Simulation summary

Crystal, Space group, Case, experiment, Method, Result
ordered SmMg1.5Cd0.5, R-3m, -, -, GGA-PBEsol, f → unoccupied band transition energy within Hubbard-I 5.4 eV
BaAu4In4, I422, -, -, r2SCAN meta-GGA, mass per unit volume 9.63 g/cc; signed distance to the hull of all other phases (positive above) 79 meV atom⁻¹; cohesion energy 3.25 eV/atom; density of states at the Fermi level 0.27 per eV per atom
w-AlN, -, (0001) in-plane biaxial strain of -2%, -, GGA-PBE, mh* (harmonic average over directions) 0.862 mₑ; total energy per atom referenced to zero strain 12.68 meV atom⁻¹; mean in-plane stress σ∥ (positive = tensile) -9.750 GPa
Hf3Zr2O10, R-3m, "+4.5% biaxial strain in the (10-10) plane, other dimensions held", -, GGA-PBEsol, mean NN distance 2.204 Å; min. O–1NN distance 2.195 Å; first-shell O bond distance (max.) 2.306 Å
ThOF2, C2/m, -, ThOF2 (phase not stated): density 9.1 g/cm³, r2SCAN meta-GGA, mass per unit volume 8.58 g/cc; signed distance to the hull of all other phases (positive above) 48 meV atom⁻¹; cohesion energy 6.94 eV/atom
YGa2Ge2, R-3m, -, -, r2SCAN meta-GGA, atomic volume 21.5 A^3/atom
ordered Mg0.5Zn0.5SnO2, P4/nmm, -, -, PBE+D3(BJ), mh* (harmonic average over directions) 0.694 mₑ
MoSi2-type Hf2Cu, -, -, -, GGA-PBEsol, electronic density of states near the Fermi level (within about 0.2 eV) 0.498 states/eV per atom; Fermi-surface average of vF 4.162 10⁵ m/s; free-carrier plasma energy averaged over all directions 3.706 eV; in-plane Drude plasma frequency 3.896 eV; c-axis Drude plasma frequency 3.291 eV; mean ρ0 × λ over crystal directions 17.15 10⁻¹⁶ Ω m²
LaFeNi8Cu4, I4/mcm, -, -, r2SCAN meta-GGA, total magnetic moment per atom 0.48 μB/atom
YbAg3, Pmmn, -, -, GGA-PBE, total magnetic moment per atom 0.00 μB/atom
Mg2Si, Fm-3m, -, formation enthalpy -67 kJ/mol, PET-OMat-S (machine-learned potential), heat of formation -0.15 eV/atom
fergusonite LaNbO4, C2/c, -, volume 13.85 Å³/atom (diffraction), PET-OMAD-S (machine-learned potential), atomic volume 14.0 A^3/atom
ordered Cd0.5Zn0.5SnO3, R3, "neutral antisite Sn on the Zn sublattice (SnZn), 40-atom supercell, referenced to the pure elements", -, SevenNet-0+D3(BJ) (machine-learned potential), defect formation enthalpy ΔHf 0.58 eV
TiIrH, P4/mmm, -, -, r2SCAN meta-GGA, atomic volume 10.6 A^3/atom
MnSnO4, Pnc2, -, -, r²SCAN+rVV10, maximum local magnetic moment 2.46 Bohr magnetons; μ_0M_s 0.00 T; energy of the lowest non-ferromagnetic order relative to the ferromagnetic state -11 meV per magnetic atom
CoMn2O4, I41/amd, -, -, r²SCAN+U, mass per unit volume 5.07 g/cc; signed distance to the hull of all other phases (positive above) -34 meV atom⁻¹